Computed values

r²SCAN predicts that the neodymium thulium sulfide NdTmS3 (P21/m, #11) (remark: 4f levels left out) has a ∂E_g/∂p of -37.3 meV/GPa, a calculated hydrostatic deformation potential of the gap (dE_g/dlnV) of 3.11 eV, a calculated volume deformation potential of the minimum direct band gap of 3.11 eV and an incompressibility K of 83.3 GPa.
r²SCAN gives NiCu3 (Imm2) an imaginary dielectric function ε_2 (interband only) at 3 eV of 9.9 and an imaginary dielectric function ε_2 (interband only) at 5 eV of 5.6.
r²SCAN gives intermetallic LaYIrPd (F-43m, #216) a bulk resistivity at room temperature of 20 uOhm cm.
PBEsol predicts that palladium substituting for silver (site 2 of 5) in intermetallic SrLaAg10 (Pmmm, #47) (substituted fraction x = 1/20) has a substitution energy of -0.4 eV.
r²SCAN gives intermetallic Ba2Zn3In5 (Ibam, #72) an elastic constant C11 of 74.8 GPa, an elastic constant C12 of 35.0 GPa, an elastic constant C13 of 34.3 GPa, an elastic constant C22 of 76.1 GPa, an elastic constant C23 of 21.8 GPa and an elastic constant C33 of 76.4 GPa.
r2SCAN+rVV10 predicts that Rb2PbHfTe4 (P2/m) has a VB1–VB2 splitting of 0.21 eV.
r2SCAN+SOC gives Ru2VGe (P4/mmm) a m_L(V) with spins along the c direction of -0.016 μ_B and a V orbital magnetic moment (spin quantization axis along a) of -0.006 μ_B.
r²SCAN gives intermetallic La3Rh2Sn4 (C2/m, #12) a N_5d(E_F) of La in states/(eV·La atom) of 0.86, a N_4f(E_F) of La in states/(eV·La atom) of 0.069, a N_4d(E_F) of Rh in states/(eV·Rh atom) of 0.48, a N_5s(E_F) of Sn in states/(eV·Sn atom) of 0.028 and a N_5p(E_F) of Sn in states/(eV·Sn atom) of 0.31.
PBEsol predicts that UPSe (P4/nmm, #129) (under uniaxial strain of +0.8% in the [001] direction) has a volume per atom of 20 A^3/atom. Experimentally, unstrained UPSe (P4/nmm) has a volume of 21.30 Å³/atom (diffraction).
r²SCAN predicts that ScMn3Rh3P4 (P-6m2) has a logarithmic volume derivative of the magnetic moment of 1.16 and an incompressibility K of 140 GPa.
r2SCAN+rVV10 gives K2SeBr6 (P4/mnc) a ΔE_hull of 0.0 meV atom⁻¹, a cohesive energy (E_coh) of 2.51 eV per atom and a density ρ of 3.83 g/cm^3.
DD-RSH-CAM gives O vacancy in Li2PdO2 (Immm) a trap level E_t − E_v (0/+) of 1.40 eV, a trap depth E_c − E_t (0/+) of 3.45 eV, a trap level E_t − E_v (−/0) of 3.24 eV and a trap depth E_c − E_t (−/0) of 1.61 eV.
r2SCAN+U+rVV10 gives Fe2HBr8 (C2/m, #12) a ΔE_hull of 122 meV atom⁻¹ and a density ρ of 3.81 g/cm^3.
r2SCAN+rVV10 predicts that Sr2P2Se6 (P21/c, #14) (evaluated at temperature T = 300 K) has a median mean free path (MFP) of heat-conducting phonons of 29 nm, a median phonon group velocity (heat-carrying modes) of 1.8 km/s and a median lifetime of the phonons responsible for heat conduction of 13 ps.
r²SCAN predicts that orthorhombic CaNbO3 has a d_NN(Nb–O) of 2.03 Å and a d_NN(Ca–O) of 2.38 Å.
r2SCAN+rVV10 predicts that cubic CsPbBr3(100) covered by cubic KZnF3(100) has a work of separation per unit area of 0.988 J/m2, a shortest interfacial contact distance of 2.51 Å and an interface dipole of -0.305 eV.
r²SCAN predicts that beta-niobium hemicarbide has a real part of the dielectric function at 633 nm of 6.6 and an imaginary part of the dielectric function at 633 nm of 25.
r2SCAN+rVV10 predicts that C16H10F2O3 (P-1, #2) has a volume per atom of 9 A^3/atom.
r²SCAN predicts that Mg2CuZn3 (R-3m) has a position of the reflectivity dip of 500 nm and a dip reflectance of 71 %.
r2SCAN+D3(BJ)+SOC gives a free-standing 2D crystal of Hf3SnSe6Te2 (Cm, #8) (2L) (remark: doubtful) a work function of 5.5 eV.
r²SCAN gives the calcium gold aluminum germanide CaAuAl4Ge2 (R-3m, #166) a volume per atom of 20 A^3/atom.
r2SCAN+U predicts that NaFeF3 (Cmcm) has an a-axis hole effective mass of 8.0 m_0.
BLYP gives a (110) slab of intermetallic Ti4AuZn (P4/mmm, #123) (film thickness 4.2 Å) (remark: doubtful: it includes the strain energy of another functional's geometry) a surface energy σ of 1.5 J/m2.
r²SCAN gives intermetallic Y4Co3In16 (P4/mmm, #123) a mean Bader basin volume V_Bader of Y of 17.2 Å^3, a mean Bader basin volume V_Bader of Co of 15.8 Å^3 and a mean Bader basin volume V_Bader of In of 24.8 Å^3.